Simulation summary

Task: estimate the DFT-r2SCAN result for ZnInF5 (space group C2/c).
Answer: effective mass of electrons at an angle of 2° to the normal of the (100) plane 0.45 m_e, effective electron mass in the b direction 0.47 m_e and electron effective mass in a direction tilted 2 degrees from the c axis 0.50 m_e

Task: estimate the r2SCAN+rVV10 result for HfGeS3 (space group Pnma).
Answer: incompressibility 28 GPa

Q: What does DFT-r2SCAN give for CuCd₂InS₄ (space group I4̄2m)?
A: The wavenumber of the lowest-lying optical phonon at the Brillouin zone centre (negative if imaginary) is 61.50 cm-1.

Task: estimate the r2SCAN+rVV10 result for ordered Hf₀.₅Ti₀.₅Se₂ (space group C2/m).
Answer: volume 24 Å^3/atom

Q: What does DFT-r2SCAN give for La6CoIrPt2 (space group R3)?
A: The shear modulus μ is 14.9 GPa, the E-modulus is 41.1 GPa, the Poisson's ratio is 0.38, the ρ_calc is 8.03 g/cm^3, the incompressibility K is 56.6 GPa and the Ranganathan–Ostoja-Starzewski anisotropy index is 0.30.

Task: estimate the N12-SX result for Y₄Rh₃Pt (space group P4/mmm).
Answer: D(E) averaged from about 0.2 eV below to about 0.2 eV above E_F 0.358 states/eV per atom

Q: What does r2SCAN+rVV10 give for KCdScBr₆ (space group P3̄1c)?
A: The energy spacing of the two uppermost valence bands is 0.00 eV.

Q: What does DFT-PBEsol give for WNiP (space group P-62m)?
A: The shear modulus μ is 99 GPa and the E-modulus is 265 GPa.

Task: estimate the r2SCAN shifted to the HSE06 gap result for Tm3CuO6 (space group P-1).
Answer: long-wavelength refractive index 2.20, optical dielectric constant 4.83, real part of the complex refractive index at 589 nm 2.39, Δn(λ → ∞) 0.435, birefringence at 589 nm 0.638 and direct optical absorption onset E_onset at 1 μm⁻¹ 2.47 eV

Q: What does r2SCAN shifted to the HSE06 gap give for SrLaON (space group P4/mmm)?
A: The long-wavelength refractive index is 2.39, the optical dielectric constant is 5.70, the real part of the complex refractive index at 589 nm is 2.56, the Δn(λ → ∞) is 0.209, the birefringence at 589 nm is 0.478 and the direct optical absorption onset E_onset at 1 μm⁻¹ is 1.43 eV.

Task: estimate the DFT-r2SCAN result for LaPd2ZnAl (space group P4/nmm).
Answer: mean Bader atomic volume of lanthanum 22.3 Å³, mean Bader atomic volume of palladium 25.4 Å³, mean Bader atomic volume of zinc 15.8 Å³ and mean Bader atomic volume of aluminum 9.2 Å³

Task: estimate the r2SCAN+U result for CsFeO2 (space group Cmce).
Answer: calculated band gap 3.3 eV

Task: estimate the DFT-r2SCAN result for ZnNi(CN)₄ (space group P4₂/mcm).
Answer: distance between the nearest carbon and nitrogen atoms 1.16 Å, distance between the nearest nickel and carbon atoms 1.83 Å and distance between the nearest zinc and nitrogen atoms 1.95 Å

Q: What does DFT-r2SCAN give for HfRhGa(110) surface (space group Pnma)?
A: The specific surface energy is 1.8 J/m².

Task: estimate the r2SCAN with HSE06 band edges result for ErZn₁₂ on a 4H-SiC(0001̄) substrate (remark: this method failed its lab check; 4f levels left out).
Answer: φ_Bn 2.75 eV and φ_Bp 0.38 eV

Task: estimate the r2SCAN+rVV10 result for ZrS₃ (space group P2₁/m).
Answer: slope of ω(P) for the highest-energy phonon -0.2 cm-1/GPa, Grüneisen parameter γ_i of the highest-wavenumber mode -0.01, minimum mode Grüneisen parameter γ_min (ω ≥ 50 cm-1) -0.05 and elastic bulk modulus 38 GPa

Task: estimate the AM05 result for MoCu₅ (space group Cmmm) (at the lattice parameters of MoNi₅).
Answer: calculated band gap 0.0 eV

Task: estimate the DFT-r2SCAN result for CrRh₄AgGa₂ (space group P4/mmm).
Answer: plasma energy ħω_p 2.98 eV, √⟨v_F²⟩ 3.92 ×10⁵ m/s, ρ_0λ product 24.7 ×10⁻¹⁶ Ω m², minimum plasma frequency 2.86 eV, maximum plasma frequency 3.04 eV and ρ × λ (best axis) 24.3 ×10⁻¹⁶ Ω m²

Task: estimate the DFT-HSE06 result for V₂Te₂O₉ (space group Fdd2).
Answer: calculated smallest direct gap 3.59 eV, bandgap calculated with spin–orbit coupling (SOC) 3.59 eV and calculated lowest direct energy gap with spin–orbit effects 3.59 eV
Experimentally, it has an optical gap of 2.0 eV (roughly, from the cutoff near 620 nm, at an unstated temperature, by optical transmission, on a single crystal) and a band gap of 2.0 eV (single crystal, absorption edge).

Task: estimate the r2SCAN+rVV10 result for TlHgF₆ (space group P1̄).
Answer: formation energy from the elements -1.6 eV atom⁻¹

Task: estimate the r2SCAN+rVV10 result for amorphous Al50Hf50 oxynitride with 50% N (remark: a learned potential made the glass; this method failed its lab check; its conductivities tend to be low).
Answer: harmonic (Allen-Feldman) thermal conductivity at 100 K 0.324 W/(m·K), harmonic (Allen-Feldman) thermal conductivity at 150 K 0.466 W/(m·K), harmonic (Allen-Feldman) thermal conductivity at 200 K 0.585 W/(m·K), harmonic (Allen-Feldman) thermal conductivity at 250 K 0.677 W/(m·K), harmonic (Allen-Feldman) thermal conductivity at 400 K 0.839 W/(m·K) and harmonic (Allen-Feldman) thermal conductivity at 500 K 0.892 W/(m·K)

Task: estimate the DFT-HSE06 result for PdSnSb (space group F4̄3m).
Answer: calculated band gap 0.0 eV

Task: estimate the r2SCAN with HSE06 band edges result for VRh on a Ge(001) substrate (remark: this method failed its lab check).
Answer: φ_Bn 0.57 eV and φ_Bp 0.09 eV

Q: What does PET-OMat-S (machine-learned potential) give for Ca₃CoC₄ (space group C2/m) (+0.5% equibiaxial strain in (100)) (remark: doubtful: it relaxed to a cell whose proportions differ from the given one's by over 8%)?
A: The strain energy is 0.257 meV atom⁻¹ and the direction-averaged in-plane stress σ_ip (positive for tension) is 0.465 GPa.